Within DFT-r2SCAN, monoclinic Y$_2$Fe$_9$S$_8$ [#12] is found to have a maximum local magnetic moment of 3.21 μB, a magnetization of 1.03 T, a magnitude of the spin polarization at the Fermi level of 100 % and a lowest energy among non-FM spin configurations, referenced to FM of 17 meV per magnetic atom.

monoclinic Na$_3$Fe$_7$O$_{12}$ [#12] was studied in r2SCAN+U (remark: the magnetic order is undecided), where its maximum local magnetic moment equals 3.97 μB, its magnetization equals 0.00 T and its lowest energy among non-FM spin configurations, referenced to FM equals -50 meV per magnetic atom.

rhombohedral BiFeO$_3$ was studied in r2SCAN+U, where its maximum local magnetic moment equals 3.89 μB, its magnetization equals 0.00 T and its lowest energy among non-FM spin configurations, referenced to FM equals -210 meV per magnetic atom. In the lab, it shows an ordered moment of 4.11 μB (rhombohedrally distorted perovskite, single crystal, for Fe). In the lab, BiFeO3 (R3c) shows a saturation magnetisation of 0.03213 T (298 K, weak ferromagnetism of thin film, fields up to 10 kOe, VSM).

Within DFT-r2SCAN, trigonal TiVAs$_2$ [#164] is found to have a maximum local magnetic moment of 1.85 μB, a magnetization of 0.00 T, a magnitude of the spin polarization at the Fermi level of 0.0 % and a lowest energy among non-FM spin configurations, referenced to FM of -115 meV per magnetic atom.

Within DFT-r2SCAN, monoclinic LiMn$_2$Ga$_2$As$_4$ [#5] is found to have a maximum local magnetic moment of 4.10 μB, a magnetization of 0.54 T, a magnitude of the spin polarization at the Fermi level of 100 % and a lowest energy among non-FM spin configurations, referenced to FM of 33 meV per magnetic atom.

Within BEEF-vdW, monoclinic MnAsO$_2$(OH) [#9] is found to have a maximum local magnetic moment of 4.05 μB, a magnetization of 0.00 T and a lowest energy among non-FM spin configurations, referenced to FM of -58 meV per magnetic atom.

Within DFT-r2SCAN, orthorhombic Ba$_{13}$Ir$_2$Zn$_4$ [#71] is found to have a maximum local magnetic moment of 0.26 μB, a magnetization of 0.04 T, a magnitude of the spin polarization at the Fermi level of 2 % and a lowest energy among non-FM spin configurations, referenced to FM of 370 meV per magnetic atom.

Within r2SCAN+rVV10, TlTiTe2 [R3m] (remark: the magnetic order is undecided) is found to have a maximum local magnetic moment of 0.83 μB, a magnetization of 0.10 T, a magnitude of the spin polarization at the Fermi level of 37 % and a lowest energy among non-FM spin configurations, referenced to FM of 1.8 meV per magnetic atom.

Within DFT-r2SCAN, hexagonal Zr$_3$Co$_3$In$_3$H$_2$ [#189] is found to have a maximum local magnetic moment of 1.16 μB and a magnitude of the spin polarization at the Fermi level of 19 %.

rhombohedral LiMnBr$_3$ [#161] was studied in r2SCAN+U+rVV10, where its maximum local magnetic moment equals 4.53 μB, its magnetization equals 0.00 T and its lowest energy among non-FM spin configurations, referenced to FM equals -24 meV per magnetic atom.

tetragonal Rb$_2$CoMnO$_4$ [#82] was studied in DFT-r2SCAN, where its maximum local magnetic moment equals 2.86 μB, its magnetization equals 0.00 T, its magnitude of the spin polarization at the Fermi level equals 100 % and its lowest energy among non-FM spin configurations, referenced to FM equals -296.8 meV per magnetic atom.

Within r2SCAN+U, tetragonal WO$_2$ [#136] is found to have a maximum local magnetic moment of 1.01 μB, a magnetization of 0.67 T, a magnitude of the spin polarization at the Fermi level of 100 % and a lowest energy among non-FM spin configurations, referenced to FM of 19 meV per magnetic atom.

Within DFT-r2SCAN, tetragonal KNaGdTaO$_5$ [#129] (remark: the magnetic order is undecided) is found to have a maximum local magnetic moment of 6.90 μB, a magnetization of 0.62 T and a lowest energy among non-FM spin configurations, referenced to FM of 0.0 meV per magnetic atom.

Within DFT-r2SCAN, tetragonal LiSrCaFeN$_2$ [#84] is found to have a maximum local magnetic moment of 2.43 μB, a magnetization of 0.00 T and a lowest energy among non-FM spin configurations, referenced to FM of -1 meV per magnetic atom.

trigonal BaPbNi$_2$O$_6$ [#149] was studied in DFT-r2SCAN (remark: the magnetic order is undecided), where its maximum local magnetic moment equals 1.56 μB, its magnetization equals 0.16 T and its lowest energy among non-FM spin configurations, referenced to FM equals 0.0 meV per magnetic atom.

Within DFT-r2SCAN, tetragonal NaTmPb$_2$ [#123] (remark: 4f moments left out) is found to have a maximum local magnetic moment of 0.13 μB, a magnetization of 0.02 T, a magnitude of the spin polarization at the Fermi level of 3 % and a lowest energy among non-FM spin configurations, referenced to FM of 11 meV per magnetic atom.